Formula; Space group; Method; Vickers hardness (empirical model) [GPa]; Longitudinal sound velocity vl (polycrystalline) [km s⁻¹]; Transverse elastic wave velocity in the polycrystal [km s⁻¹]; Elastic Debye temperature θD [K]; observed
BC8 Si; -; PET-OMAD-S (machine-learned potential); 5.857; 7.253; 3.865; 490.9; "Debye temperature = 517 K (polycrystal, calorimetric, low-temperature heat capacity); Si (Fd-3m): microindentation hardness = 11.27 GPa, transverse speed of sound = 5.34 km/s; Si (cubic, Fd-3m): longitudinal speed of sound = 8.98 km/s (0 K)"
Sn5Si3; P-43m; PBEsol; 4.800; 4.463; 2.553; 275.4; -